Computed values

r2SCAN gives a silicon interstitial in Sc$_{2}$AsS (R$\bar{3}$m) (remark: with one S atom pushed out of its site) a binding energy (BE) of one additional Si atom of -4.09 eV and a ΔV on adding one Si atom of 35.6 Å3.
M08-SO gives RbSO4F (P-1) a computed lowest direct bandgap of 9.069 eV.
r2SCAN gives Sr$_{2}$Ru$_{7}$B$_{8}$ (P4$_{2}$/m) a C$_{11}$ of 367 GPa, a C$_{12}$ of 133 GPa, a C$_{13}$ of 133 GPa, a C$_{33}$ of 317 GPa, a C$_{44}$ of 111 GPa and a C$_{66}$ of 120 GPa.
r²SCAN with HSE06 band edges gives substitutional lithium on the strontium site in monoclinic Sr$_{2}$CaWO$_{6}$ a zero-phonon energy for electron capture at a centre of charge 0 of 3.30 eV, a Franck–Condon shift for electron capture at charge 0 of 1.47 eV, an average phonon energy ⟨ħω⟩ for electron trapping at a defect of charge 0 of 54 meV, a lower bound on the Huang–Rhys factor S for electron capture in charge state 0 of 27.2, a classical barrier for nonradiative electron capture in the 0 charge state of 0.57 eV and a luminescence band maximum for radiative capture of an electron by the defect with charge 0 of 1.83 eV.
PET-OMat-S+D3(BJ) (machine-learned potential) gives Zn$_{2}$SiGeSe$_{6}$ (R3) (+1.5% axial strain in the [0001] direction) (remark: without LO-TO splitting) a highest phonon wavenumber at q = 0 (without LO–TO splitting) of 351 1/cm.
r2SCAN predicts that α-silver neptunyl(V) selenite has an electron effective mass m$_{n}$* (density of states) of 22 m₀, an effective density of states at the conduction band edge at 300 K of 2.6e+21 cm^-3, a spacing of the two lowest conduction bands in the spin channel of the CBM of 0.00 eV, a hole effective mass m$_{h}$* of 45 m₀, a m*$_{DOS}$,h of 22 m₀ and an effective density of states in the valence band at 300 K of 2.6e+21 cm^-3.
r2SCAN predicts that Sc$_{3}$Sn$_{2}$N$_{2}$ (R$\bar{3}$m) has a mean atomic volume of 16 Å3/atom.
r²SCAN+D3(BJ) predicts that a sheet of CoAsO$_{4}$ (C2/m) (1L) has an energy of cleavage of 0.3 J/m^2.
When MgGeN2 (Pna21) is measured, the band gap is 4.28 eV (film, optical transmittance). GW (G₀W₀@HSE06) gives magnesium germanium nitride (Cm) a computed lowest direct bandgap of 3.468 eV.
HSE06+SOC gives ZnGa$_{2}$SiAs$_{4}$ (I$\bar{4}$2m) a relaxation-time-normalized electrical conductivity of the undoped crystal parallel to the a axis at 900 K of 0.00035 ×10¹⁸ per Ω m s and an undoped conductivity σ along lattice vector c divided by scattering time τ at 900 K of 0.00031 ×10¹⁸ per Ω m s.
r²SCAN+rVV10 gives CsNaTcI$_{6}$ (P312) an absolute value of the spin moment μ$_{S}$ at the Tc site (SOC included) of 2.34 μ_B.
r2SCAN gives LaIn(BO$_{3}$)$_{2}$(10$\bar{1}$4) surface (R$\bar{3}$) a VBM depth below vacuum of 6.2 eV.
SCAN gives MgBeC4 (Cmmm) a computed lowest direct bandgap of 2.898 eV.
r2SCAN predicts that PrScSi (I4/mmm) has a M$_{tot}$ (excl. 4f) of 1 μB per formula unit, a magnetization μ₀M without 4f moments of 0.16 T and a P(E$_{F}$) in % without 4f magnetic moments of 47.
r²SCAN+U gives alpha-quartz-type ferric phosphate (P3$_{1}$21) an electric field gradient (EFG) V$_{zz}$ at iron nuclei of 3.28 ×10²¹ V/m², a quadrupole asymmetry parameter for iron of 0.25, an electric field gradient (EFG) V$_{zz}$ at phosphorus nuclei of -0.34 ×10²¹ V/m² and a quadrupole asymmetry parameter for phosphorus of 0.60.
r2SCAN predicts that ScIrGe (P4/nmm) has a Fermi-level density of states of 0.30 per eV per atom.
HSE06 gives substitutional fluorine on the sulfur site in Li$_{2}$SrGeS$_{4}$ (I$\bar{4}$2m) an ε(1+/1-) − E$_{v}$ of 2.11 eV and an E$_{c}$ − ε(1+/1-) of 1.14 eV.
r²SCAN+rVV10 gives InGaSnF$_{6}$ (P3m1) a mean atomic volume of 16 Å3/atom.
HSE03 predicts that Sr2Ag4ZnGe3 (P-4m2) has a computed E$_{gap}$ of 0.0 eV.
r²SCAN+rVV10 gives Fm-3m ThN(100) on R-3 Pd20Te7(11-20) an interface separation energy of 2.72 J/m^2, a shortest interatomic distance across the interface of 2.18 Å and a work function difference (film minus the substrate) of -2.26 eV.
r²SCAN+rVV10 gives Ba$_{2}$AgZnN (P2$_{1}$/m) a C$_{44}$ of 13.8 GPa, a C$_{55}$ of 14.8 GPa, a C$_{66}$ of 9.0 GPa, a C$_{15}$ of -4.8 GPa and a C$_{25}$ of -2.2 GPa.
r2SCAN predicts that Si39C41 (Pm) has a B$_{0}$ of 230 GPa.
r2SCAN gives Y$_{2}$Pd$_{2}$Ge$_{3}$ (Cmcm) a computed E$_{gap}$ of 0.0 eV.
HSE06 predicts that Y$_{4}$CTe$_{2}$Se (P2/m) has a computed E$_{gap}$ of 0.0 eV.